Computed values

compound & space group & system & experimental value & method & remark & result \\
\hline
BiSnPtIrHf$_{2}$ & No. 25 & - & - & r2SCAN meta-GGA & - & volume 21.7 Å³ per atom \\
Ca2CeWO6 & R-3 & - & - & r²SCAN+U shifted to the HSE06 gap & - & computed onset above band gap 0.59 eV; onset of direct absorption at 10 per μm 2.52 eV; direct absorption at 589 nm 1.6 per μm; efficiency of an ideal solar cell 0.5 μm thick by direct absorption 9.5 % \\
Ca$_{2}$Sb$_{2}$O$_{7}$ & No. 12 & - & Ca2Sb2O7 (Fd-3m): volume = 12.27 Å³/atom (diffraction) & MACE-MPA-0+D3(BJ) (machine-learned potential) & - & volume 16.4 Å³ per atom \\
SrCu2Ga & P63/mmc & - & - & r2SCAN meta-GGA & - & mean Bader basin volume (Sr) 21.5 Å³; mean Bader basin volume (Cu) 19.3 Å³; mean Bader basin volume (Ga) 22.8 Å³ \\
BaSrHf3Se8 (barium strontium hafnium selenide) & Cm, no. 8 & in the unit cell of BaSrHf3S8 & - & HSE06 hybrid DFT & - & lowest optical phonon at the zone centre (negative if imaginary) 46.02 cm⁻¹ \\
Fm-3m KH(110) on Fd-3m Ge(110), fit 4 & - & - & - & r²SCAN+rVV10 with HSE06 band edges & - & valence offset (film less substrate) -3.30 eV; conduction offset (film less substrate) 0.535 eV \\
kyanite (Al$_{2}$SiO$_{5}$) & No. 2 & +1.5% uniaxial strain along [010] & unstrained Al2SiO5 (kyanite, P-1): band gap = 9.4 eV (300 K, normal-incidence specular reflectance) & HSE06 hybrid DFT & - & computed smallest direct gap 7.730 eV; energy relative to the unstrained cell 1.942 meV/atom; uniaxial stress, positive in tension 4.827 GPa \\
TiCoRuZn & P4mm & - & - & r2SCAN meta-GGA & - & electrons per atom (filled shells, Zn 3d) 9.9; band centre from the Fermi level (filled shells, Zn 3d) -7.10 eV \\
BaCaY4O8 & F-43m & - & - & HSE06 hybrid DFT & - & computed band gap 5.25 eV \\
InSnSe & P-3m1 & - & - & r²SCAN+rVV10 & - & reflectance (450 nm) 42 %; reflectance (550 nm) 38 %; reflectance (633 nm) 35 %; reflectance (650 nm) 34 % \\
Ba$_{3}$Si$_{2}$P$_{4}$ & No. 15 & electrons as charge carriers & - & HSE06+SOC & - & highest power factor over relaxation time (with a coefficient of at least 100 microvolt per K, 300 K) 4.5 ×10¹⁰ W/(m K² s) \\
Os$_{4}$Pr$_{3}$Ge$_{13}$ & No. 223 & - & - & r2SCAN meta-GGA & - & states at the Fermi level 0.43 per eV per atom \\
NiMg$_{14}$SrO$_{16}$ & No. 47 & - & - & r²SCAN+U & - & distance to the next valence band of its spin 0.29 eV \\
BIn3N3P & Amm2 & - & - & r2SCAN meta-GGA & - & density 6.013 g/cm³; mean distance to the nearest neighbour 1.911 Å; lattice constant a 3.497 Å; lattice constant b 6.840 Å; lattice constant c 9.891 Å; mean distance from In to its 3 nearest neighbours 2.169 Å \\
Li2CaPbCl6 & R3 & +3% uniaxial strain along [0001] & - & r²SCAN-L & doubtful & hole mass (harmonic mean over directions) 2.837 m_e \\
Mg$_{14}$SiBi & No. 38 & - & - & r2SCAN meta-GGA & - & volume 22.4 Å³ per atom \\
InSiTe$_{3}$ & No. 162 & - & - & r2SCAN meta-GGA & - & Frohlich binding (hole) 10 meV; Frohlich binding (electron) 8 meV \\
CuIr$_{2}$Mg$_{3}$Y$_{3}$ & No. 189 & - & - & r2SCAN meta-GGA & - & reflectance (450 nm) 55 %; reflectance (550 nm) 60 %; reflectance (633 nm) 60 %; reflectance (650 nm) 62 % \\
AlIn$_{4}$P$_{4}$Sb & No. 44 & +0.75% uniaxial strain along [010] & - & DFT (PBEsol) & - & volume 26.0 Å³ per atom \\
CsCO$_{2}$N$_{4}$ & No. 2 & - & - & r2SCAN meta-GGA & - & bulk modulus 20 GPa \\
NiVTe2 & P-3m1 & - & - & r²SCAN, with independent particles & - & film's extinction coefficient k at 248 nm 2.05; film's refractive index n at 248 nm 2.60 \\
MgLa$_{3}$N & No. 65 & - & - & r²SCAN+rVV10 & - & volume 27.6 Å³ per atom \\
CdTe & P6422 & - & CdTe (F-43m): volume = 34.01 Å³/atom (diffraction) & r²SCAN+rVV10 & - & volume 30.8 Å³ per atom \\
Zn$_{4}$PtLa$_{5}$(110) surface & No. 123 & 5.2 Å film & - & HSE06 hybrid DFT & - & density of states within about 0.2 eV of the Fermi level 0.935 states/eV per atom \\
YBO$_{2}$Se & No. 36 & Er$_{\mathrm{Y}}$ center, in the growth that favours it most & - & r²SCAN with HSE06 band edges & - & formation energy with Fermi level in mid gap 0.45 eV \\
NiLa$_{2}$N & No. 63 & - & - & r2SCAN meta-GGA & - & shear modulus 36.2 GPa; Young's modulus 94.5 GPa; Poisson ratio 0.31; density 7.11 g/cm³; hydrostatic bulk modulus 81.7 GPa; universal anisotropy index 0.07 \\
Fr2MoF5 & P4/mmm & - & - & r²SCAN+U & - & computed least direct gap 3.88 eV; computed band gap with spin-orbit coupling 3.80 eV \\
Y$_{3}$LiSi$_{2}$O$_{8}$F$_{2}$ & No. 15 & electrons as charge carriers & - & HSE06+SOC & - & highest power factor over relaxation time (300 K) 3.1 ×10¹⁰ W/(m K² s); highest power factor over relaxation time (600 K) 6.6 ×10¹⁰ W/(m K² s); highest power factor over relaxation time (900 K) 9.0 ×10¹⁰ W/(m K² s) \\
schafarzikite-type MgSb$_{2}$O$_{4}$ & - & F$_{\mathrm{O}}$ center, site 8h at 0.13 0.4 0 & - & r²SCAN with HSE06 band edges & - & zero phonon line (hole capture at charge 0) 2.93 eV; relaxation energy (hole capture at charge 0) 0.54 eV; mean phonon energy (hole capture at charge 0) 52 meV; lower bound on the Huang Rhys factor (hole capture at charge 0) 10.4; classical barrier to nonradiative capture (hole capture at charge 0) 2.63 eV; emission peak if radiative (hole capture at charge 0) 2.39 eV \\
MnRh3 & Pmmn & - & - & r2SCAN meta-GGA & - & electrons per atom (filled shells, Mn 3d) 5.5; band centre from the Fermi level (filled shells, Mn 3d) -2.87 eV; electrons per atom (filled shells, Rh 4d) 8.3; band centre from the Fermi level (filled shells, Rh 4d) -2.92 eV \\
Pa$_{2}$SrCs$_{2}$O$_{7}$ & No. 139 & - & - & HSE06 hybrid DFT & - & computed band gap 5.06 eV \\
Sr3Cu9Ga2 & Immm & - & - & r2SCAN meta-GGA & - & mean Bader charge (Sr) 1.34 e; mean Bader charge (Cu) -0.41 e; mean Bader charge (Ga) -0.15 e \\